DFT results

According to PBEsol, MoPt2 (space group Immm) has a volume of 15 Å³/atom. In experiments on it, the volume is 15.06 Å³/atom (diffraction).